Task: estimate the r²SCAN result for V_Ga^{0} (site 1 of 2) in orthorhombic AlGa3P2As2 (Fmm2) (supercell size: 32 atoms).
Answer: computed widest gap near the Fermi level 1.305 eV and computed gap between filled and empty levels 0.000 eV

Task: estimate the LDA result for Rb2Ag2ZrS2Se2 (C2).
Answer: computed widest gap near the Fermi level 1.523 eV and computed gap between filled and empty levels 1.523 eV

Task: estimate the r²SCAN result for V_Cs^{0} in orthorhombic SnZnKCs (Amm2) (supercell size: 32 atoms).
Answer: computed widest gap near the Fermi level 0.478 eV and computed gap between filled and empty levels 0.000 eV

Task: estimate the DD-RSH-CAM result for Si_Ge^{0} (site 3 of 7) in monoclinic Ge7Si5 (Pm) (supercell size: 24 atoms).
Answer: computed widest gap near the Fermi level 0.921 eV and computed gap between filled and empty levels 0.921 eV

Q: What does HSE give for V_Ga^{0} (next to 2 As and 2 Sb) in monoclinic Al6Ga2As5Sb3 (Cm) (supercell size: 32 atoms) (remark: doubtful)?
A: The computed widest gap near the Fermi level is 0.522 eV.

Q: What does HSE give for cubic perovskite MgRbCl3?
A: The computed widest gap near the Fermi level is 5.644 eV and the computed gap between filled and empty levels is 5.644 eV.

Q: What does DD-RSH-CAM give for V_S^{0} (site 1 of 4) in monoclinic Zn6CdS7 (C2) (supercell size: 28 atoms)?
A: The computed widest gap near the Fermi level is 3.350 eV and the computed gap between filled and empty levels is 3.350 eV.

Task: estimate the HSE result for trigonal Cu3FrS2 (P-3m1).
Answer: computed widest gap near the Fermi level 2.729 eV and computed gap between filled and empty levels 2.729 eV

Task: estimate the GGA-PBEsol result for a neutral Cs interstitial in Cs3PS3 (R3m) (56-atom cell).
Answer: computed widest gap near the Fermi level 1.583 eV and computed gap between filled and empty levels 0.276 eV

Task: estimate the HSE result for Cd substituting for Zn (site 2 of 2) in Zn3Sn2O7 (Cmc21) (1 in 12).
Answer: computed widest gap near the Fermi level 2.922 eV and computed gap between filled and empty levels 2.922 eV

Task: estimate the GW (G0W0@r2SCAN) result for a neutral F vacancy (next to 1 Al) in Na2MgAlF7 (Imma) (44-atom cell).
Answer: computed widest gap near the Fermi level 6.478 eV and computed gap between filled and empty levels 3.709 eV

Task: estimate the HSE result for tetragonal TiSr5BaO8 (P4/mmm) (middle pair).
Answer: computed widest gap near the Fermi level 4.105 eV, computed gap between filled and empty levels 4.105 eV and interaction energy of the pair (negative for attraction) -0.006 eV

Task: estimate the GGA-PBEsol result for W_Sr (12-fold site) in Ruddlesden–Popper Ti2Sr3O7 (1-in-12 replacement) (remark: doubtful: the cell isn't fully relaxed).
Answer: computed widest gap near the Fermi level 1.979 eV and computed gap between filled and empty levels 0.000 eV
In experiments on undoped Ti2Sr3O7 (I4/mmm), the band gap is 3.44 eV (powder, 295 K, diffuse reflectance).

Task: estimate the HSE result for Cu_Al in zinc blende AlAs (1-in-16 replacement).
Answer: computed widest gap near the Fermi level 1.679 eV and computed gap between filled and empty levels 0.000 eV
As measured, undoped AlAs (cubic, F-43m) has a band gap of 2.16 eV (indirect).

Q: What does r2SCAN+D3(BJ) give for a neutral F interstitial in LiYB4H16 (P-42m) (44-atom cell)?
A: The computed widest gap near the Fermi level is 5.807 eV and the computed gap between filled and empty levels is 0.139 eV.

Task: estimate the GGA-PBEsol result for orthorhombic ZnCd3Se2Te2 (Pmm2).
Answer: computed widest gap near the Fermi level 0.442 eV and computed gap between filled and empty levels 0.442 eV